Calculated properties

CaBiTaO6 [P-31c] by DFT-r2SCAN => O 2p PDOS per atom integrated over occupied states 5.0, O 2p-band center vs. VBM (occupied states) -1.74 eV
SiTe2 [Ibam] by r2SCAN+rVV10 => Si 3p PDOS per atom integrated over occupied states 2.5, Te 5s PDOS per atom integrated over occupied states 1.8, Te 5s-band center vs. VBM (occupied states) -10.65 eV, Te 5p PDOS per atom integrated over occupied states 4.2, Te 5p-band center vs. VBM (occupied states) -2.31 eV
V12Au3Al [Pmmm] by DFT-r2SCAN => Vzz(Al) 0.47 ×10²¹ V/m², asymmetry parameter η of the Al EFG tensor 0.59, Al NQCC (absolute value) 1.66 MHz, highest ν_NQR(Al) 0.470 MHz
Li3Rh2NpS6 [C2/m] by DFT-r2SCAN => formation energy per atom -1.25 eV/atom
Sr2InSbO6 [C2/m] by GW (G0W0 from HSE06) => calculated VBM–CBM gap 4.31 eV [experimental value: Sr2InSbO6 (P21/c): band gap 4.2 eV (powder, diffuse reflectance)]
La4PdPS2 [P2/m] by PET-OMat-S (machine-learned potential) => compression modulus 72 GPa
RbNb2PS10 [Pc] by DFT-r2SCAN => elastic constant C44 11.7 GPa, elastic constant C55 12.5 GPa, elastic constant C66 5.0 GPa, elastic constant C15 1.9 GPa, elastic constant C25 0.0 GPa, elastic constant C35 -19.6 GPa
MoAs2 [C2/m], started as C2 by DFT-r2SCAN => compression modulus 150 GPa